Calculated properties

indium aluminum antimonide (InAl<sub>2</sub>Sb<sub>3</sub>) [C2], (100) facet, 6.7-Å-thick slab by HSE12 → calculated band gap 0.84 eV
intermetallic Y<sub>4</sub>PtGa<sub>3</sub> [Imm2], external pressure of 0.5 GPa by r2SCAN meta-GGA → calculated band gap 0.00 eV
barium tantalum nitride (Ba<sub>3</sub>TaN<sub>3</sub>) [Cmcm] by HSE06 hybrid DFT → calculated band gap 1.11 eV
magnesium scandium niobium nitride (Mg<sub>2</sub>ScNb<sub>3</sub>N<sub>6</sub>) [C2/m] by HSE06 hybrid DFT → calculated band gap 0.00 eV
ZrBiYPbO<sub>6</sub> [P4bm] by HSE06 hybrid DFT → calculated band gap 2.60 eV
intermetallic Mo<sub>2</sub>RhPt [Pmmm] by HISS → calculated band gap 0.00 eV
intermetallic Zr<sub>2</sub>Fe<sub>3</sub>Al [P6<sub>3</sub>/mmc] by r2SCAN meta-GGA → calculated band gap 0.00 eV
sodium cadmium tin sulfide (Na<sub>2</sub>CdSnS<sub>4</sub>) [I-4] by QSGW → calculated band gap 4.38 eV
intermetallic NbVCo [Imma] by r2SCAN meta-GGA → calculated band gap 0.00 eV
intermetallic YGa<sub>2</sub> [I4<sub>1</sub>/amd] by r2SCAN meta-GGA → calculated band gap 0.00 eV [experimental value: YGa2 (C32, P6/mmm): band gap 0 eV (a metal, no gap)]
BeZnGe<sub>2</sub>N<sub>4</sub> [I-4] by HSE06 hybrid DFT → calculated band gap 3.83 eV
MgP<sub>2</sub>N<sub>4</sub> [I-42d] by HSE06 hybrid DFT → calculated band gap 4.56 eV
cobalt gallium tantalum sulfide (CoGaTaS<sub>5</sub>) [C2/m] by r2SCAN+rVV10 → calculated band gap 0.00 eV
Rb<sub>2</sub>Ga<sub>2</sub>B<sub>2</sub>P<sub>4</sub>O<sub>18</sub>H<sub>2</sub> [P-1] by HSE06 hybrid DFT → calculated band gap 6.99 eV
intermetallic La<sub>12</sub>Ni<sub>5</sub>Bi [Immm] by r2SCAN meta-GGA → calculated band gap 0.00 eV
lithium bismuth oxide (Li<sub>3</sub>BiO<sub>4</sub>) [I-43m] by HSE06 hybrid DFT → calculated band gap 2.87 eV
hexagonal Li<sub>3</sub>Sb [P6<sub>3</sub>/mmc] by PBEsol+D3(BJ) → calculated band gap 0.28 eV [experimental value: band gap 1.0 eV (hexagonal, n-type photocathode)]
Cr2B [I4/mcm], (100) surface, 7.6 Å film by PBEsol+DMFT → calculated band gap 0.00 eV [experimental value: bulk Cr2B (tetragonal, I4/mcm): band gap 0 eV (metallic, no gap)]
C<sub>12</sub>H<sub>14</sub>N<sub>8</sub>S<sub>2</sub> [C2/c] by r2SCAN+rVV10 → calculated band gap 3.90 eV
ThPuS2 [R-3m] by HSE06 hybrid DFT → calculated band gap 0.00 eV
FrCdCl3 [Pm-3m] by HSE06 hybrid DFT → calculated band gap 3.10 eV
Ga<sub>4</sub>B<sub>3</sub>P<sub>7</sub> [Imm2], in the Al<sub>4</sub>B<sub>3</sub>P<sub>7</sub> lattice by r2SCAN meta-GGA → calculated band gap 0.84 eV
C<sub>10</sub>H<sub>7</sub>ClN<sub>4</sub> [P-1] by HSE06 hybrid DFT → calculated band gap 3.53 eV
GeSe [I4/mmm], at 2 GPa by HSE06 hybrid DFT → calculated band gap 0.00 eV [experimental value: GeSe (orthorhombic, Pnma) at ambient pressure: band gap 1.14 eV (single crystal)]
FeNi7B4 [Cmm2], +3% shear strain between [001] and [010] by PBEsol+SOC → calculated band gap 0.00 eV
CoC4O4·6H2O [P21/c] by HSE06 hybrid DFT → calculated band gap 3.86 eV
magnesium tin telluride (MgSn<sub>4</sub>Te<sub>5</sub>) [I4/m] by r2SCAN meta-GGA → calculated band gap 0.22 eV
strontium cerium plutonium nitride (SrCePuN<sub>3</sub>) [P2<sub>1</sub>/m] by HSE06 hybrid DFT → calculated band gap 0.92 eV
Ca<sub>3</sub>AlGa<sub>2</sub>Si<sub>2</sub>NbO<sub>14</sub> [C2], under uniaxial strain of +0.5% in the [100] direction by HSE06 hybrid DFT → calculated band gap 5.43 eV
Ta2IrB2 [P4/mbm] by r2SCAN meta-GGA → calculated band gap 0.00 eV
nickel tin telluride (Ni<sub>2</sub>SnTe<sub>2</sub>) [P6<sub>3</sub>/mmc] by HSE06 hybrid DFT → calculated band gap 0.00 eV
EuLi<sub>2</sub>GeS<sub>4</sub> [I-42m] by HSE06 hybrid DFT → calculated band gap 2.13 eV [experimental value: band gap 2.54 eV]